First-principles data

Ta3VRu2 (#65) was studied in r2SCAN, where its interband ε2 (3 eV) equals 21 and its interband ε2 (5 eV) equals 15. Within HSE06, Ba replacing Si (Ba_Si) in 4H-SiC (site 2a: 0 0 0) is found to have an emission width at 300 K (electron capture at charge 0) of 0.41 eV. Within r2SCAN, Y2CuB4O10 (#14) (T = 300 K) is found to have a lattice thermal conductivity of 8.3 W/(m K), an isotopically pure lattice thermal conductivity of 8.3 W/(m K), a lattice thermal conductivity in 100 nm grains of 5.2 W/(m K), a lattice thermal diffusivity of 3.1 mm²/s, an isochoric heat capacity of 2.70 MJ/(m³ K) and a heat capacity weighted anharmonic linewidth percent of frequency of 1.2. Within r2SCAN, Pb2Nb2O3(SeO3)4 (#15) is found to have a nearest neighbours (Se–O) of 1.67 Å, a nearest neighbours (Nb–O) of 1.80 Å and a nearest neighbours (Pb–O) of 2.40 Å. Within r²SCAN+rVV10, Pb2Sb2S5 (#62) is found to have an electrons per atom (filled shells, S 3p) of 4.6 and a band centre from the valence band top (filled shells, S 3p) of -2.38 eV. NiCuH (#129) was studied in r2SCAN, where its shear modulus equals 69 GPa and its Young's modulus equals 184 GPa. CoAg6Sn (#47) was studied in r2SCAN, where its density equals 9.96 g/cm³, its energy above competing phases equals 38 meV/atom, its cohesive energy equals 3.11 eV/atom and its states at Fermi level equals 0.35 per eV per atom. Within HSE06, the (001) surface of Ag2CdSiTe4 (I-42m) (ending in half a plane of Ag over 2 Te, from the bulk band edges) is found to have a surface electron affinity of 3.92 eV. Pd5Zn3 (#65) (+1.5% equibiaxial strain in (010)) was studied in PET-MAD-S 1.6 (machine-learned potential), where its volume equals 14.4 Å³ per atom. NbN (Fm-3m) was studied in revTPSS, where its elastic constant C33 equals 732 GPa, its elastic constant C44 equals 73.0 GPa and its elastic constant C66 equals 73.0 GPa. In experiments on it, the C44 is 117 GPa (295 K, neutron scattering). Within PET-OMAD-S (machine-learned potential), Mg2ScSn (#123) (at p = 2 GPa) is found to have a volume of 20.4 Å³ per atom. Li2MgGeO4 (Pmn21) (at 600 K) was studied in r2SCAN, where its median speed (heat carriers along the worst direction) equals 2.5 km/s and its median lifetime (heat carriers along the worst direction) equals 8.1 ps. NaBiVCl6 (#163) was studied in r²SCAN+U+rVV10, where its volume equals 25.5 Å³ per atom. La replacing Sr (La_Sr) in SrWO4 (#125) (under the most favorable growth conditions for the defect) was studied in r²SCAN with HSE06 band edges (remark: further charges may be stable), where its formation energy with Fermi level in mid gap equals -0.96 eV. The (010) face of Ba2GeS4 (#62) (S-terminated, with Ba2GeS2 beneath, from the bulk band edges) was studied in r²SCAN+rVV10, where its surface ionization energy equals 5.93 eV. Within HSE06 + spin-orbit coupling, p-type carriers in WO3 (#14) is found to have a Seebeck coefficient at 600 K (doping 1e+18 per cm³) of 802 μV/K, a Seebeck coefficient at 600 K (doping 1e+19 per cm³) of 604 μV/K, a Seebeck coefficient at 600 K (doping 1e+20 per cm³) of 406 μV/K and a Seebeck coefficient at 600 K (doping 1e+21 per cm³) of 215 μV/K.